Task: estimate the r2SCAN result for the (010) surface plane of Sr2GdO4 (space group Pbam) (top layer O, then Sr).
Answer: surface energy 1.0 J m⁻²

Q: What does r²SCAN+rVV10 give for InSn3Bi (space group Pnma)?
A: The per-atom electron population of the occupied In(5s) states is 1.4, the centroid of the occupied In 5s PDOS (E_F = 0) is -4.91 eV, the per-atom electron population of the occupied In(5p) states is 1.8, the per-atom electron population of the occupied Sn(5s) states is 1.6, the centroid of the occupied Sn 5s PDOS (E_F = 0) is -6.68 eV and the per-atom electron population of the occupied Sn(5p) states is 2.3.

Q: What does r2SCAN give for LaMg10Zn2 (space group Fmmm)?
A: The reflectance at 450 nm is 75 %, the reflectance at 550 nm is 76 %, the reflectance at 633 nm is 77 % and the reflectance at 650 nm is 77 %.

Task: estimate the HSE06 result for CsNaCoBr4 (space group P21/m).
Answer: computed E_g (direct) 4.20 eV

Task: estimate the HSE06 + spin-orbit coupling result for holes in Al6(BO3)5F3 (space group P63/m) (remark: The holes are so heavy that they may hop rather than move in bands, which the calculation assumes).
Answer: Seebeck coefficient S at T = 300 K and doping concentration 1e+18 cm⁻³ 736 μV/K, Seebeck coefficient S at T = 300 K and doping concentration 1e+19 cm⁻³ 538 μV/K, Seebeck coefficient S at T = 300 K and doping concentration 1e+20 cm⁻³ 341 μV/K and Seebeck coefficient S at T = 300 K and doping concentration 1e+21 cm⁻³ 159 μV/K

Task: estimate the vdW-DF-cx result for CrRu3 (space group Pmmn).
Answer: electronic DOS in a window of about ±0.2 eV centered on the Fermi energy 0.986 states/eV per atom

Task: estimate the r2SCAN result for Ba2TiO4 (space group P21/c).
Answer: conduction-band density-of-states effective mass 1.2 m0, effective DOS N_c (T = 300 K) 3.3e+19 per cm³, CB1–CB2 separation 0.02 eV, hole effective mass m_p* 3.5 m0, m_dh* 3.5 m0 and valence-band effective DOS at 300 K 1.7e+20 per cm³

Task: estimate the r²SCAN+U result for MgFeAlCr3O8 (space group P1).
Answer: enthalpy of formation -2.6 eV atom⁻¹

Task: estimate the r²SCAN+rVV10 with HSE06 band edges result for cubic AlP(110)/orthorhombic GeS(100).
Answer: valence band offset (AlP relative to GeS) -0.39 eV and conduction band offset (AlP relative to GeS) 0.19 eV

Task: estimate the r2SCAN result for Ba2AlSn2 (space group Ibam).
Answer: enthalpy of formation -0.6 eV atom⁻¹

Q: What does RPBE give for the (010) surface plane of ScSe2S (space group Cmcm)?
A: The RPBE adsorption energy of H is 1.48 eV.

Task: estimate the r2SCAN result for K3CdH5 (space group I4/mcm).
Answer: volumetric mass density 2.317 g/cc, ⟨d_NN⟩ 2.244 angstrom, length of lattice vector a 7.588 angstrom, cell parameter along the c axis 11.69 angstrom and average distance from the K site to its first coordination shell 2.967 angstrom

Q: What does r²SCAN + spin-orbit coupling give for free holes in MgS (space group F-43m)?
A: The Seebeck coefficient S at T = 300 K and doping concentration 1e+18 cm⁻³ is 700 μV/K, the Seebeck coefficient S at T = 300 K and doping concentration 1e+19 cm⁻³ is 502 μV/K, the Seebeck coefficient S at T = 300 K and doping concentration 1e+20 cm⁻³ is 308 μV/K and the Seebeck coefficient S at T = 300 K and doping concentration 1e+21 cm⁻³ is 141 μV/K.

Task: estimate the r2SCAN result for the 193Ir Mössbauer effect in Cr3NiIr4 (space group I4/mmm).
Answer: Ir isomer shift δ (vs. Ir metal) 1.06 mm/s

Task: estimate the r2SCAN result for Sr2NiZn2As3 (space group P63/mmc).
Answer: site-projected magnetic moment of Ni 0.23 Bohr magnetons

Q: What does r2SCAN give for CaRuGe (space group P4/nmm)?
A: The Ca 3d PDOS at E_F (states/eV/Ca atom) is 0.14, the Ru 4d PDOS at E_F (states/eV/Ru atom) is 0.48, the Ge 4s PDOS at E_F (states/eV/Ge atom) is 0.016 and the Ge 4p PDOS at E_F (states/eV/Ge atom) is 0.27.

When Mg2Si (Fm-3m) is measured, the volume is 21.22 Å³/atom (diffraction).
Task: estimate the r2SCAN result for antifluorite Mg2Si.
Answer: V/N 21 Å3/atom

Q: What does r²SCAN+rVV10 give for C10H22Cl2N2O4 (space group P-1)?
A: The conduction-band density-of-states effective mass is 3.3 m0, the effective DOS N_c (T = 300 K) is 1.5e+20 per cm³, the CB1–CB2 separation is 0.09 eV, the hole effective mass m_p* is 8.8 m0, the m_dh* is 10 m0 and the valence-band effective DOS at 300 K is 8.4e+20 per cm³.

Task: estimate the HSE06 result for In2HfBr6 (space group R-3).
Answer: computed VBM–CBM gap 3.4 eV

Q: What does r²SCAN+rVV10 give for ScSbS3 (space group Pnma)?
A: The magnetization M is 0.0 μ_B/atom.

Q: What does r2SCAN give for the point defect V_Mg⁰ in Mg2B2O5 (space group P-1) (site 2i at 0.23 0.21 0.35, Mg-rich)?
A: The unrelaxed formation energy E_f is 10.61 eV and the ΔM_tot is 2 Bohr magnetons.

Q: What does HSE06 + spin-orbit coupling give for holes in Na2ZrSe3 (space group C2/m)?
A: The peak τ-scaled power factor σS²/τ at 600 K under the constraint abs(S) ≥ 100 μV K⁻¹ is 16 ×10¹⁰ W/(m K² s).

Task: estimate the r2SCAN result for SmBCO (Ba2SmCu3O7).
Answer: free-carrier plasma frequency 2.17 eV, RMS Fermi velocity 3.49 ×10⁵ m/s, resistivity–mean free path product (ρλ) 38.5 ×10⁻¹⁶ Ω m², lowest Drude plasma frequency 0.52 eV, Drude plasma energy (maximum over directions) 3.27 eV and product of resistivity and electron mean free path along the most favourable axis 18.1 ×10⁻¹⁶ Ω m²

Q: What does r²SCAN+rVV10 give for Y2PTe (space group P63/mmc)?
A: The bulk modulus B is 80 GPa.